First-principles data

[M06-HF] tetragonal Cs2YbCl4 (space group No. 139), under 1.5 GPa pressure (remark: 4f levels left out): theoretical minimum direct energy gap = 10.93 eV
[optB88-vdW+U] orthorhombic Mg2Cd4S5Se (space group No. 25): theoretical minimum direct energy gap = 0.517 eV
[HSE06] rhombohedral Al8PAs4Sb3 (space group No. 160): theoretical minimum direct energy gap = 1.206 eV
[optB86b-vdW] ScGeSbS4 (space group R3m): theoretical minimum direct energy gap = 0.548 eV
[r2SCAN+D3(BJ)-ATM] Li7TaO6 (space group R3), +1.2% uniaxial strain along [0001]: theoretical minimum direct energy gap = 5.223 eV
[r2SCAN] trigonal SrPtWO6 (space group No. 149): theoretical minimum direct energy gap = 2.283 eV
[PBEsol] Cs2HfBr5I (space group I4mm), +2% uniaxial strain along [110], other dimensions held: theoretical minimum direct energy gap = 2.649 eV
[r2SCANh] trigonal Pb5ZnSTe5 (space group No. 156): theoretical minimum direct energy gap = 1.622 eV
[PBEsol] Ga5AlN6 (space group Cmmm), -2% biaxial strain in the (001) plane: theoretical minimum direct energy gap = 1.554 eV
[HSE06+D3(BJ)] C10H6O6 (space group C2/c): theoretical minimum direct energy gap = 3.286 eV
[HSE06] monoclinic Be3ZnSeTe3 (space group No. 6), -1% isotropic strain within the (100) plane: theoretical minimum direct energy gap = 2.224 eV, energy relative to the unstrained structure = 2.002 meV per atom, mean in-plane stress (negative in compression) = -1.443 GPa
[DD-RSH-CAM] tetragonal YGaO3 (space group No. 99): theoretical minimum direct energy gap = 6.433 eV
[MN15] BiSb3Se2Te4 (space group R3m): theoretical minimum direct energy gap = 1.290 eV
[DD-RSH-CAM] α-nitrogen (space group No. 205): theoretical minimum direct energy gap = 15.46 eV [expt.: N2 (Pa-3): optical gap 8.5 eV (film, 6 K, VUV absorption)]
[TASK] trigonal Hg3S2Se (space group No. 157) (remark: doubtful: the gap is so narrow that the bands may be crossed or inverted): theoretical minimum direct energy gap = 0.120 eV
[HSE06] HfO2 (space group Pca21), -2.25% uniaxial strain along [001], other dimensions held: theoretical minimum direct energy gap = 6.402 eV, hole eff. mass (directional harmonic avg.) = 1.918 m_e, tension-positive uniaxial stress = -9.303 GPa [expt.: unstrained HfO2 (monoclinic, P21/c): smallest direct gap 5.61 eV (powder, 300 K, diffuse reflectance)]